DFT results

| Compound | Space group | System | experimental value | Method | Remark | Result |
|---|---|---|---|---|---|---|
| ErZnTl | P63/mmc, no. 194 | - | - | DFT-r2SCAN | - | Im ε_inter at ħω = 0.5 eV 79; Im ε_inter at ħω = 0.75 eV 48; Im ε_inter at ħω = 1 eV 20; Im ε_inter at ħω = 1.25 eV 23; Im ε_inter at ħω = 1.5 eV 23; Im ε_inter at ħω = 2 eV 16 |
| cubic hafnium(IV) nitride | I-43d, no. 220 | - | band gap = 1.8 eV (at an unstated temperature, by x-ray absorption and emission) | DFT (LDA) | - | computed smallest direct gap 0.883 eV |
| Sc3MgNi8 | R3m, no. 160 | - | - | DFT-r2SCAN | metallic, and in good metals electrons carry most of the heat | K/G 2.29; longitudinal elastic wave velocity (v_l) 6.05 km/s; transverse elastic wave velocity v_t 3.18 km/s; mean acoustic wave velocity 3.55 km/s; Debye temperature 448 K; minimum lattice thermal conductivity 1.2 W/mK |
| TaMoAsP | Imm2, no. 44 | lattice fixed to that of TaNbAsP | - | DFT-r2SCAN | - | mean density of states in a window of roughly ±0.2 eV centred on E_F 0.382 states/eV per atom; ⟨v_F⟩ 4.725 10⁵ m/s; bulk resistivity × MFP, directional mean 17.00 10⁻¹⁶ Ω m² |
| Li2US3 | C2/m, no. 12 | - | - | DFT-HSE06 | - | net magnetic moment μ 0.33 μB/atom |
| bilayer of AsI3 | - | - | - | r2SCAN+rVV10 | - | work of separation W_sep 0.207 J/m²; interlayer shear stiffness 11.7 GPa/nm; interlayer gap d_gap (nucleus to nucleus) 3.403 Å |
| Co3Ru | P63/mmc | - | - | DFT-r2SCAN | - | electric field gradient V_zz at Co -0.20 ×10²¹ V/m²; (V_xx − V_yy)/V_zz at the Co site 0.58; magnitude of the Co quadrupole coupling constant 2.01 MHz; highest ν_NQR(Co) 0.416 MHz; electric field gradient V_zz at Ru -0.87 ×10²¹ V/m²; (V_xx − V_yy)/V_zz at the Ru site 0.00 |
| cubic PbTiO3(100) grown on tetragonal Cu2WS4(001) | - | - | - | r2SCAN+rVV10 with HSE06 band edges | - | ΔE_v (PbTiO3 relative to Cu2WS4) 0.65 eV; ΔE_c (PbTiO3 relative to Cu2WS4) 1.06 eV |
| Ge3Cl4Br2 | P-3m1, no. 164 | - | - | r2SCAN+rVV10 | - | computed bandgap energy 2.63 eV |
| TiGeRuO6 | Cmm2, no. 35 | - | - | DFT-r2SCAN | - | V/N 10.1 Å3/atom |
| tetragonal CdSnAs2(110) grown on tetragonal AlInAs2(100) [zincblende (110)] | - | - | - | r2SCAN+rVV10 with dielectric-dependent hybrid r2SCAN band edges | not checked against measurements | ΔE_v (CdSnAs2 relative to AlInAs2) 0.31 eV; ΔE_c (CdSnAs2 relative to AlInAs2) -1.09 eV |
| amorphous Ge14Sb9Te71Se6 | - | - | - | r2SCAN+rVV10 | a learned potential made the glass | volumetric mass density 5.495 g/cm3; E-modulus 19.081 GPa; average coordination number 2.497; avg. bond length 2.740 Å; energy of formation 0.044 eV/atom |